Q: What does r²SCAN give for LaTa2Ir2 (I4/mmm)?
A: The ħω_p (intraband, unscreened) is 4.46 eV, the lowest unscreened intraband plasma energy over electric-field directions is 3.47 eV, the lowest plasmon energy is 14.24 eV, the α$_{s}$ (opaque sample) is 48 %, the daylight transmittance of a 10 nm film is 22 % and the spectral extent of optical hyperbolicity is 0.00 eV.

Q: What does r2SCAN+U give for Ba2MgMo4O10(SeO3)4 (P1)?
A: The K$_{0}$ is 48 GPa.

Q: What does PET-OMat-S (machine-learned potential) give for iron titanium telluride (FeTi$_{2}$Te$_{4}$) (C2/m, no. 12)?
A: The modulus of rigidity (Hill average) is 31.74 GPa, the modulus of elasticity (Hill average) is 75.24 GPa, the Poisson's ratio (Hill) is 0.185, the longitudinal sound speed in the polycrystalline material is 3.506 km/s, the v$_{t}$ (polycrystal) is 2.179 km/s and the Debye temperature from elastic wave velocities is 249.7 K.

Q: What does r2SCAN + SOC give for TiLaO$_{2}$N (I2$_{1}$2$_{1}$2$_{1}$, no. 24)?
A: The intrinsic Seebeck coefficient at 900 K is -154 μV K⁻¹.

Task: estimate the r2SCAN+rVV10 shifted to the HSE06 gap result for C10H12Cl2N2Si (C2/c).
Answer: refractive index at 589 nm in a direction 53° from the a axis 1.64, refractive index n along [010] at λ = 589 nm 1.85 and refractive index n for 589 nm light polarised at 23° to the c axis 1.88

Q: What does r²SCAN give for the Ti-Ag-Bi compound Ti$_{6}$AgBi$_{2}$ (P-62m, no. 189)?
A: The highest spin moment in any atom-centred sphere is 0.49 Bohr magnetons.

Q: What does r²SCAN give for Ti2WZn (P4/mmm)?
A: The DOS at E$_{F}$ with SOC is 0.99 per eV per atom and the cohesion energy calculated with SO coupling is 4.67 eV atom⁻¹.

Task: estimate the r2SCAN+rVV10 shifted to the HSE06 gap result for Cs4NpO5 (I4).
Answer: direct-transition absorption onset at α = 1 × 10⁴ cm⁻¹ 4.42 eV, calculated offset of the absorption onset above the band gap 0.78 eV, direct-transition absorption onset at α = 10 × 10⁴ cm⁻¹ 4.90 eV, 589 nm absorption coefficient due to k-conserving transitions 0.00 per μm and ideal solar cell efficiency for a 0.5 μm thick absorber with direct absorption only 0.0 %

Q: What does r²SCAN give for C15 Zn$_{2}$Hf (Fd-3m, no. 227)?
A: The ΔE$_{f}$ is -0.29 eV atom⁻¹.

Task: estimate the HSE result for interstitial H in Sb2S3 (P-1).
Answer: (+/-) charge transition level above the VBM 1.59 eV and (+/-) charge transition level below the CBM 0.85 eV

Task: estimate the r²SCAN result for the Mg-Rh-Cu-In compound Mg$_{3}$Rh$_{2}$CuIn$_{3}$ (P-62m, no. 189).
Answer: per-atom electron population of the occupied In(5p) states 2.6 and occupied In 5p band centre relative to E$_{F}$ -3.28 eV

Task: estimate the r²SCAN result for lanthanum indium germanide (La$_{3}$InGe) (Fmmm, no. 69).
Answer: ΔE$_{f}$ -0.70 eV atom⁻¹

Q: What does HSE give for the IrSbTe (001) surface (P2$_{1}$3, no. 198) (film 6.4 angstroms in thickness)?
A: The specific surface energy is 1.05 J/m².

Task: estimate the r²SCAN result for SrSiO$_{3}$ (Pna2$_{1}$, no. 33) (temp. 300 K).
Answer: lattice heat conductivity 3.8 W/mK, lattice thermal conductivity κ$_{pure}$ of isotopically pure material 3.8 W/mK, phonon thermal conductivity for a grain size of 100 nm 2.7 W/mK, thermal diffusivity α (lattice only) 2.3 mm²/s, C$_{V}$ 1.69 MJ/(m³ K) and heat-capacity-weighted anharmonic linewidth (% of frequency) 2.5

Q: What does HSE give for Ga2SiSe4 (I222)?
A: The calculated smallest direct gap is 2.79 eV.

Task: estimate the PET-MAD-S 1.6 (machine-learned potential) result for the Ag-Cu-Zn compound Ag$_{2}$CuZn (P4mm, no. 99).
Answer: ΔE$_{f}$ 0.00 eV atom⁻¹

Task: estimate the r2SCAN+rVV10 result for cesium gadolinium zinc telluride (CsGdZnTe$_{3}$) (Cmcm, no. 63).
Answer: root-mean-square displacement of cesium atoms along a at 298 K 0.144 Å, root mean square displacement (RMSD) of Cs along the crystallographic b axis at 298 K 0.143 Å, rms displacement of Cs along c at 298 K 0.190 Å, root-mean-square displacement of gadolinium atoms along a at 298 K 0.102 Å, root mean square displacement (RMSD) of Gd along the crystallographic b axis at 298 K 0.136 Å and rms displacement of Gd along c at 298 K 0.106 Å

Task: estimate the r2SCAN with HSE06 band edges result for S vacancy in monoclinic Cu2GeS3 (Cc) (site 4a at 0.38 0.42 0.12, in the growth that favours it most) (remark: further charges may be stable).
Answer: E$_{form}$ at the VBM (q = 0) 1.20 eV

Task: estimate the sX-LDA result for the Hf-Pt compound Hf$_{3}$Pt (Pm-3n, no. 223).
Answer: calculated band gap E$_{g}$ 0.00 eV

Task: estimate the r²SCAN result for amorphous Hf80Lu20 oxynitride with 50% N (remark: a learned potential made the glass).
Answer: static dielectric constant ε$_{0}$ 23.6

Q: What does r²SCAN give for the Mg-Pd-Au compound MgPd$_{2}$Au$_{2}$ (C2/m, no. 12)?
A: The ΔE$_{f}$ is -0.43 eV atom⁻¹.

Q: What does r²SCAN give for the Ta-Re compound Ta$_{2}$Re (I4/mmm, no. 139)?
A: The K$_{0}$ is 262 GPa.

Q: What does GLLB-SC give for chalcopyrite ZnSiP2 (I-42d)?
A: The calculated band gap E$_{g}$ is 2.28 eV.
As measured, it has a band gap of 2.07 eV (experimental pseudodirect gap quoted from Landolt-Börnstein).

Task: estimate the HSE result for Hg$_{2}$Zn$_{2}$Se$_{2}$STe (Pm, no. 6).
Answer: harmonic average of the effective mass of holes over crystal directions 0.196 mₑ and mixing energy relative to Hg$_{4}$Se$_{2}$STe and Zn$_{4}$Se$_{2}$STe in the Pm structure 6.644 meV/atom